Calculated properties

| Crystal | Space group | System | Functional | Remark | Result | measured |
|---|---|---|---|---|---|---|
| cubic F₆NaScTl₂ | Fm3̄m, cubic | - | r²SCAN with spin-orbit coupling | - | VBM spin splitting (r2SCAN) 0.000 meV; r2SCAN Rashba coefficient α_R at the valence band maximum 0.00 eV Å; spin splitting at the bottom of the conduction band with the r2SCAN meta-GGA 0.000 meV; CBM Rashba splitting parameter calculated with r²SCAN 0.00 eV Å; valley splitting Δ_v of the valence band edge at the r²SCAN level 0.000 meV | - |
| tetragonal Br₂IPbRb | P4/mbm, tetragonal | - | HSE06 | - | calculated band gap 2.1 eV | - |
| orthorhombic ErEu₃Ga₂ | Pmc2₁, orthorhombic | - | r²SCAN | - | mass density 7.32 g/cm^3; energy relative to competing phases 25 meV atom⁻¹; electronic DOS g(E_F) 1.33 per eV per atom | - |
| monoclinic Ca₂N₃Ta | C2/m, monoclinic | - | PBE | - | total magnetic moment per atom 0.0 Bohr magnetons per atom | - |
| tetragonal CoCs₃O₄ | I4̄2m, tetragonal | - | r²SCAN+U | - | ΔH_f -1.3 eV atom⁻¹ | - |
| tetragonal N₂Zr | I4/mcm, tetragonal | - | PBEsol, harmonic | - | softest optical mode frequency at q = 0 in GGA-PBEsol (negative if unstable) 257 cm⁻¹; highest zone-centre vibrational frequency in PBEsol neglecting LO–TO splitting 923 cm⁻¹; lowest phonon frequency at cell-doubling q-points (PBEsol, negative if imaginary) 150 cm⁻¹; GGA-PBEsol frequency of the leading phonon instability (negative, 0 if absent) 0 cm⁻¹; upper edge of the PBEsol phonon spectrum 923 cm⁻¹; ⟨ω_ph⟩ from PBEsol 450 cm⁻¹ | - |
| orthorhombic barium zirconium selenide | Cmc2₁, orthorhombic | - | r²SCAN+rVV10 | - | mass density 5.47 g/cm^3; energy relative to competing phases 74 meV atom⁻¹; cohesive energy E_c 5.15 eV atom⁻¹ | - |
| cubic Mg₃NSb | Pm3̄m, cubic | - | HSE06 | - | calculated band gap 1.4 eV | Mg3NSb (Pm-3m): smallest direct gap 1.3 eV (film, 295 K, optical absorption onset) |
| orthorhombic barium metasilicate | Pna2₁, orthorhombic | - | HSE06 | - | calculated minimum direct energy gap 6.47 eV; mass density 4.37 g/cm^3; energy relative to competing phases 24 meV atom⁻¹ | BaSiO3 (P212121): density 4.4 g/cm³ |
| tetragonal FeO₂SSr | P4/mmm, tetragonal | - | PET-OMat-S (machine-learned potential) | - | mean atomic volume 15 Å³/atom | - |
| tetragonal H₂HgY₂ | I4/mmm, tetragonal | - | r²SCAN | - | total magnetic moment per atom 0.0 Bohr magnetons per atom | - |
| trigonal nickel(II) sulfide | P3̄m1, trigonal | neutral S on the Ni site (S_Ni), 36-atom cell, S-rich | PBE | - | formation energy 2.4 eV | - |
| monoclinic C₂LiN₄Sc | C2/m, monoclinic | - | HSE06 | without LO-TO splitting | highest Γ-point phonon frequency 2122 cm⁻¹ | - |
| WOClF | Immm | - | r²SCAN+rVV10 | - | spectral width of the transparent region above the lowest plasmon frequency 1.17 eV; energy width of the hyperbolic regime 2.63 eV; C* (CIE L*C*h) 21; CIE 1976 lightness (L*) 76; CIELAB red–green component 4; b* 21 | - |
| hexagonal N₂NbV | P6̄m2, hexagonal | on the lattice of HfNbN2 | r²SCAN | - | phonon resistivity ρ_ph perpendicular to c at T = 300 K 48.90 μΩ cm; ρ_ph(300 K) along c 44.43 μΩ cm; e-ph coupling constant 0.324; electron mean free path (EMFP) at 300 K 5.612 nm | - |
| tetragonal SSbY | P4/nmm, tetragonal | - | r²SCAN | - | mean atomic volume 24 Å³/atom | - |
| trigonal AgCu₂Rh | P3m1, trigonal | on the lattice of Ru2RhAg | r²SCAN | - | calculated band gap 0.0 eV | - |
| LiC | Immm | - | r²SCAN | - | calculated band gap 3.7 eV | - |
| monoclinic BiCs₂O₆Re | C2/c, monoclinic | - | r²SCAN | - | mass density 5.43 g/cm^3; energy relative to competing phases 45 meV atom⁻¹; cohesive energy E_c 4.61 eV atom⁻¹ | - |
| Ruddlesden-Popper barium orthostannate | - | temperature: 300, carriers: electrons, doping: 19 | r²SCAN's bands with HSE06's correction to the gap (without spin-orbit coupling) | - | calculated band gap of the band structure used 4.45 eV | - |
| trigonal CNbSiW | P3m1, trigonal | - | r²SCAN | - | lowest zone-center optical phonon frequency (negative if imaginary) 157.3 cm⁻¹ | - |
| LiI | Cmcm | - | r²SCAN | doubtful | mean nearest-neighbour (NN) spacing 2.820 Å; lattice constant b 14.65 Å; average distance from the Li site to its 7 nearest neighbors 3.153 Å | - |
| tetragonal P₂W₃ | P4̄m2, tetragonal | - | r²SCAN | - | mass density 13.78 g/cm^3; energy relative to competing phases 227 meV atom⁻¹; cohesive energy E_c 6.25 eV atom⁻¹; electronic DOS g(E_F) 0.37 per eV per atom | - |
| zinc-blende CdTe | F-43m | +0.75% biaxial strain in the (111) plane | PBEsol | - | lattice constant a 6.489 Å; mass density 5.835 g/cm^3; mean nearest-neighbour (NN) spacing 2.805 Å; shortest center-to-vertex distance in the Te coordination polyhedron 2.805 Å; maximum first-shell bond length around tellurium 2.812 Å; out-of-plane strain ε_⊥ for the (111) orientation -0.614 % | unstrained CdTe (F-43m): a = 6.481 Å, density 5.85 g/cm³ (300 K) |
| monoclinic gallium(III) oxide | Cc, monoclinic | - | r²SCAN | - | static relative permittivity 7 | Ga2O3 (C2/m): static permittivity 10.2 (approximate value) |
| trigonal CsNb₆Se₈ | P3̄, trigonal | - | r²SCAN+rVV10 | - | mass density 6.95 g/cm^3; energy relative to competing phases -3 meV atom⁻¹; cohesive energy E_c 5.31 eV atom⁻¹; electronic DOS g(E_F) 0.15 per eV per atom | - |
| rhombohedral Bi₂GeTe₄ | R3̄m, rhombohedral | - | r²SCAN+rVV10 | - | mass density 7.31 g/cm^3; energy relative to competing phases 22 meV atom⁻¹; cohesive energy E_c 2.93 eV atom⁻¹ | density 7.54 g/cm³ (hexagonal) |
| perovskite potassium zinc fluoride | Pm3̄m, cubic | - | GW (G0W0@PBEsol) | - | calculated E_g^dir 9.165 eV | - |
| orthorhombic BaLi₂O₄Ti | Ama2, orthorhombic | - | r²SCAN | - | mean atomic volume 13 Å³/atom | - |
| CsCl-type OsTi | - | - | r²SCAN | - | phonon-limited resistivity at 300 K along the most conductive direction (r2SCAN) 4.20 μΩ cm; ρ_max/ρ_min over crystal directions in r2SCAN 1; phonon-limited resistivity at 77 K from the Ziman formula (r2SCAN) 0.41 μΩ cm; temperature coefficient of resistivity (TCR) due to electron-phonon scattering at 300 K, calculated with r2SCAN 0.40 % per K; Drude mean free time of electrons at 300 K from the r2SCAN functional 65.9 fs; unscreened plasma frequency ω_p from the r²SCAN functional 4.20 eV | - |
| Ga3InAs4 at +1.1% strain | - | - | PBEsol | - | energy above the parent binary compounds 17.3 meV atom⁻¹ | - |
| triclinic Fe₃Li₂O₁₂Te₂ | P1, triclinic | - | r²SCAN+U | - | ΔH_f -1.5 eV atom⁻¹ | - |